By experiment, one obtains for LaFeAsO (P4/nmm, Z = 2, powder, X-ray diffraction) a unit cell volume of 142.8 Å³.
Measurements on Bi2CuO4 (P4/ncc, Z = 4, 295 K, X-ray powder diffraction) yield a unit cell volume of 420.3 Å³.
By experiment, one obtains for CaAuAl (Pnma, Z = 4, X-ray diffraction) a unit cell volume of 255.4 Å³.
By experiment, one obtains for VTe (B8_1, P63/mmc, Z = 2) a unit cell volume of 84.26 Å³.
By experiment, one obtains for YIrGe (Pnma, 12 atoms per cell) a unit cell volume of 222.7 Å³.
By experiment, one obtains for PrCo4B (P6/mmm, 12 atoms per cell, diffraction) a unit cell volume of 156.3 Å³.
By experiment, one obtains for USi2Rh2 (I4/mmm, Z = 2, diffraction) a unit cell volume of 161 Å³.
By experiment, one obtains for Ni2MnGa (L2_1, Fm-3m, 16 atoms per cell, single crystal) a unit cell volume of 197.3 Å³.